Simulation summary

When In0.25Ga0.75N/Al0.75Ga0.25N on GaN(0001) is calculated with HSE06+SOC (remark: this method failed a lab check: barrier for holes), the band offset VBM(In0.25Ga0.75N) − VBM(Al0.75Ga0.25N) is 0.690 eV. When NaAgAs2Se4 [Pc] is calculated with DFT (r2SCAN), the formation energy is -0.38 eV atom⁻¹. When lanthanum ditelluride [Pma2] is calculated with r2SCAN+SOC (remark: The undoped crystal's own electrons and holes change the coefficient by 10 μV/K or more up to 10²⁰ per cm³ at 300 K, up to 10²⁰ at 600 K and up to 10²⁰ at 900 K, and the second set's often at heavier doping and lower temperature too. Those values hang on the overlap, and on giving electrons and holes the same relaxation time. r2SCAN can close a real gap. HSE06 gives these bands no gap), the undoped Seebeck coefficient at 300 K is 76 μV/K, the undoped Seebeck coefficient at 600 K is 75 μV/K and the undoped Seebeck coefficient at 900 K is 72 μV/K. When trirutile nickel tantalate is calculated with hybrid DFT (HSE06), the size of the largest magnetic moment inside any nickel atomic sphere is 1.73 μB. Experiment gives it an ordered moment of 1.6 μB (for Ni, 1.5 K, neutron powder diffraction). When Eu3GdO16P4 [Cm] is calculated with DFT (r2SCAN), the formation energy relative to the convex hull is 3 meV/atom, the energy of cohesion is 5.94 eV atom⁻¹ and the mass density is 5.45 g/cm³. We ran DFT (r2SCAN) on AgAl3Au2CaY2 [Amm2] and found that its average volume per atom is 21.1 Å3/atom. We ran r2SCAN+rVV10 on NaLiCaI4 (sodium lithium calcium iodide) [Imma] and found that its average partial charge on sodium by Bader partitioning is 0.86 e, its average partial charge on lithium by Bader partitioning is 0.90 e, its average partial charge on calcium by Bader partitioning is 1.53 e and its average partial charge on iodine by Bader partitioning is -0.82 e. When As on Se's site in wurtzite CdSe [P63mc] (in the growth that favours it most) is calculated with r2SCAN+rVV10 with HSE06 band edges, the midgap formation energy is 0.97 eV. We ran DFT (r2SCAN) on CsZn4P2As [P4/mmm] and found that its lowest Γ-point phonon frequency excluding acoustic modes (imaginary reported as negative) is 45.02 cm-1. We ran DFT (PBEsol) on Sr2LaFeO6 [Fm-3m] (remark: not the ground state; without LO-TO splitting) and found that its highest phonon wavenumber at q = 0 (without LO–TO splitting) is 758 cm-1. We ran DFT (PBEsol) on Ba6MgAg intermetallic [I4/mmm] and found that its formation energy is -0.04 eV atom⁻¹. When BaTaO3 (barium tantalum oxide) [Pm-3m] (in the BaScO3 lattice) is calculated with DFT (r2SCAN), the bulk resistivity at room temperature is 14.7 uOhm cm. When Al5B2P2As5 [R3m] is calculated with PET-MAD-S 1.6 (machine-learned potential), the lowest Γ-point phonon frequency excluding acoustic modes (imaginary reported as negative) is 46.09 cm-1. When W2Co3Ir3 intermetallic [Pm] is calculated with DFT (r2SCAN), the DOS at EF is 0.49 per eV per atom. When MgGa2SnAs4 (magnesium gallium tin arsenide) [I-42m] is calculated with r2SCAN+rVV10, the hole eff. mass (ab plane) is 0.44 m0 and the hole effective mass along the c axis is 0.46 m0. We ran DFT (r2SCAN) on ScCu2Zn9 [I41/amd] and found that its incompressibility is 107 GPa. When YPd2GeSi [I4mm] is calculated with DFT (r2SCAN), the formation energy is -0.91 eV atom⁻¹. When a (010)-oriented C5Hf6O surface [C2/m] (slab thickness = 4.9 Å) is calculated with DFT (r2SCAN), the mean NN distance is 2.253 Å, the film thickness t from the outermost nuclear positions is 3.140 Å and the minimum atomic pair distance r_min is 2.229 Å. When holes in ErAgSi [P-62m] is calculated with hybrid DFT (HSE06), the maximum S²σ/τ at 300 K is 6.8 ×10¹⁰ W/(m K² s), the maximum S²σ/τ at 600 K is 13 ×10¹⁰ W/(m K² s) and the maximum S²σ/τ at 900 K is 18 ×10¹⁰ W/(m K² s). We ran hybrid DFT (HSE06) on Ag2Cs2Po4Zr [C222] and found that its calculated bandgap is 1.68 eV. When fcc palladium is calculated with DFT-LDA, the longitudinal sound velocity is 4.93 km s⁻¹, the shear-wave speed is 2.12 km s⁻¹ and the Debye characteristic temperature is 292 K. In the lab, it shows a longitudinal speed of sound of 4.68 km/s (polycrystal), a transverse speed of sound of 1900 m/s, or 1.9 km/s (fcc) and a Debye temperature of 275 K. When Sc3SnO (scandium tin oxide) [P4/mbm] is calculated with DFT (r2SCAN), the spectral position of the reflectivity minimum is 520 nm and the reflectance R(λ_dip) is 35 %. When CGe4Sn [P3m1] is calculated with DFT (PBEsol), the incompressibility is 70 GPa. We ran r2SCAN+U on K3FeO3 [C2/m] and found that its maximum sphere-projected spin moment is 3.65 μB.